DFT results

Crystal; Symmetry; Case; Functional; Remark; Result; observed
Ti3CdC; Pm-3m; -; PBEsol; without LO-TO splitting; top zone-centre optical mode 674 cm-1; -
ZrRuRhSn; F-43m; -; r2SCAN; -; "largest atomic magnetic moment 0.56 Bohr magnetons; volume magnetization μ0M 0.17 T; absolute spin polarisation at the Fermi level 96 %; FM stabilisation energy against the most favourable competing order 14 meV per magnetic atom"; -
RbNaPtP2; Cmcm; -; PBE; -; magnetic moment 0.0 μB per atom; -
Ru2GeSi; P4/mmm; -; PET-OMat-S (machine-learned potential); -; compression modulus 226 GPa; -
rock-salt SrTe; Fm-3m; -; r2SCAN+D3(BJ); -; calculated VBM–CBM gap 2.1 eV; smallest direct gap 3.6 eV (optical spectroscopy)
WIr2Cu; P4/mmm; -; PBE; -; "electronic density of states near the Fermi level (within about 0.2 eV) 0.806 states/eV per atom; mean Fermi velocity ⟨vF⟩ 5.163 10⁵ m/s"; -
CsNaLa2O4; Pmc2_1; -; r2SCAN+rVV10; -; calculated smallest direct band-gap energy Eg,dir 3.43 eV; -
SrSn2Cl6; P3; -; r2SCAN+rVV10; -; E_form -1.8 eV atom⁻¹; -
RbBiCl2F2; Cmcm; start: r²SCAN; GW (G0W0 from r2SCAN); -; calculated VBM–CBM gap 6.3 eV; -
LiAgAs2Te4; P2_1/m; -; r2SCAN+rVV10; -; "density 5.56 g/cm³; formation energy ΔEcp relative to the most competing phases 78 meV atom⁻¹; cohesive energy Ec 2.78 eV atom⁻¹"; -
ZrWO4; P2/c; -; r2SCAN; -; electronic density of states near the Fermi level (within about 0.4 eV) 0.595 states/eV per atom; -
CuVO3; Cmcm; -; r2SCAN+U; -; E_form -1.8 eV atom⁻¹; -